Calculations on InSH (Pm) (+2% uniaxial strain along [001], other dimensions held) with HSE06+D3 yield a calculated band gap of 2.42 eV.
Calculations on trigonal Nb18Li17CsO36 (P-3m1, No. 164) with HSE06 hybrid DFT yield a calculated band gap of 0.13 eV.
When FeSi (P213) is measured, the band gap is 0.07 eV (cubic B20, single crystal, 10 K, infrared reflectivity with Kramers-Kronig analysis). With revPBE+D3, we obtain for B20 iron monosilicide a calculated band gap of 0.16 eV.
Calculations on tetragonal ordered Cd0.25Hg0.75Te (I-42m, No. 121) with HSE06 hybrid DFT yield a calculated band gap of 0.30 eV.
With HSE06 hybrid DFT, we obtain for trigonal ZrU2K3O9 (P3m1, No. 156) a calculated band gap of 2.84 eV.
With HSE06 hybrid DFT, we obtain for orthorhombic LiGeNO (Pmmn, No. 59) a calculated band gap of 3.38 eV.
With HSE06 hybrid DFT, we obtain for rhombohedral In4BiAgSe8 (R3m, No. 160) a calculated band gap of 0.18 eV.
Experiment gives MgO (Fm-3m) a band gap of 7.8 eV. Calculations on MgO (Fm-3m) (on the r2SCAN structure) with r2SCANh yield a calculated band gap of 6.55 eV.
With r2SCAN+D3(BJ), we obtain for monoclinic TlLiO (C2/m, No. 12) a calculated band gap of 0.90 eV.
Calculations on tetragonal AlIn4AgSe8 (P-42m, No. 111) with MGGAC yield a calculated band gap of 1.34 eV.
Calculations on Ti4FeAu3 (P4/mmm) (+0.75% biaxial strain in the (110) plane) with TM yield a calculated band gap of 0.00 eV.
Calculations on rhombohedral Ba4N2HCl (R-3m, No. 166) with HSE06 hybrid DFT yield a calculated band gap of 1.94 eV.
Calculations on LiNiSnO4 (Imma) with HSE06 hybrid DFT yield a calculated band gap of 2.05 eV.
Calculations on Y2Pd4P3 (I-4m2) with r2SCAN meta-GGA yield a calculated band gap of 0.00 eV.
Calculations on rhombohedral CaBaAsCl (R3m, No. 160) with HSE06 hybrid DFT yield a calculated band gap of 1.87 eV.
Calculations on orthorhombic Pt3TiZr2GeSi2 (Imm2, No. 44) (+2.25% shear, axes [010] and [001]) with PBE0 yield a calculated band gap of 2.27 eV.